## hexagonal WSi2 (P6222)
CHGNet 0.3.0 (machine-learned potential) results
C44: 6.52 GPa
ν (Hill average): 0.432
longitudinal sound speed in the polycrystalline material: 4.008 km s⁻¹
isotropic aggregate V_S: 1.390 km s⁻¹
θ_D from the mean sound velocity: 197.0 K
measured: WSi2 (I4/mmm): Poisson's ratio 0.14, Debye temperature 625 K (single crystal, from elastic constants, from pulse-echo elastic constants at room temperature)

## SrB2S4 (R-3, #148)
r²SCAN results
maximum zone-center phonon frequency without the nonanalytic correction: 948 cm^-1
dS/dΩ of the strongest Raman line within 120–400 cm⁻¹: 133.5 10⁻⁹ per cm and steradian
Raman efficiency summed over all non-longitudinal modes between 120 and 400 cm⁻¹: 492.9 10⁻⁹ per cm and steradian
area of the most intense Raman band in the 120–400 cm⁻¹ range as a percentage of the full-spectrum area: 9 %

## TaTcTe4 (Pmma, #51)
r²SCAN+rVV10 results
calculated density: 8.33 g/cc
cohesive energy: 4.54 eV/atom

## Li3Y2As2P (R3m)
HSE06 with spin-orbit coupling results
calculated energy band gap: 0.1 eV